DFT results

Bi (No. 139) | optB88-vdW (remark: doubtful) | V/N 32.3 Å³ per atom [experiment: Bi (R-3m): volume 35.38 Å³/atom (diffraction)]
(100) GaInZnS4 surface (No. 82) | r2SCAN+rVV10 | surface energy σ 0.71 J/m^2
CuAg2KTe2 (No. 12) | r2SCAN+rVV10 | per-atom electron population of the occupied K(3p) states 6.0 | centre of gravity of the occupied K 3p states with respect to the top of the valence band -14.81 eV | per-atom electron population of the occupied Ag(4d) states 9.9 | centre of gravity of the occupied Ag 4d states with respect to the top of the valence band -4.79 eV | per-atom electron population of the occupied Cu(3d) states 9.8 | centre of gravity of the occupied Cu 3d states with respect to the top of the valence band -2.42 eV
Pt2Sc3 (No. 164) | HSE06 hybrid DFT | near-Fermi-level density of states (DOS, window half-width ≈ 0.4 eV) 0.442 states/eV per atom
Pu2CaTe4 (No. 122) | r2SCAN+rVV10 | centre of gravity of the occupied Te 5p states with respect to the top of the valence band -2.37 eV
Ga12IrLa4 (No. 229) | r2SCAN meta-GGA | formation enthalpy -0.63 eV per atom
4H-ZnS | GGA-PBEsol (remark: without LO-TO splitting) | highest optical phonon frequency at Γ 338 cm⁻¹ [experiment: ZnS (F-43m): highest zone-centre phonon 277 cm⁻¹ (Raman scattering at room temperature)]
Pd2CaO4 (No. 88) | Meep, on r2SCAN | polarization extinction ratio (PER) of the wire grid at 248 nm 13.9 dB | wire-grid polarizer transmittance at 248 nm 41 %
BaIrH5 (Pna21) | HSE06 hybrid DFT | calculated bandgap 3.65 eV
Sr2BiV3O11 (P-1), Mn on V's site, site 2i at 0.14 0.11 0.84 | HSE06 hybrid DFT | transition level ε(2+/1+) measured from the VBM 0.38 eV | transition level ε(2+/1+) measured down from the CBM 3.66 eV | transition level ε(1+/0) measured from the VBM 1.04 eV | transition level ε(1+/0) measured down from the CBM 3.01 eV | transition level ε(0/1-) measured from the VBM 2.46 eV | transition level ε(0/1-) measured down from the CBM 1.59 eV
Au2MnZr6 (No. 189) | r2SCAN meta-GGA | d ln μ/d ln V of the magnetic moment μ 4.95 | bulk modulus B 106 GPa
MnPbTl2Br6 (No. 148) | r2SCAN+U+rVV10 | electron density-of-states effective mass 0.69 m₀ | CB effective density of states at 300 K 1.4e+19 cm⁻³ | CB1–CB2 separation within the CBM spin channel 0.41 eV | m_h 1.7 m₀ | effective hole mass for density of states calculations 1.9 m₀ | valence-band effective DOS at 300 K 6.5e+19 cm⁻³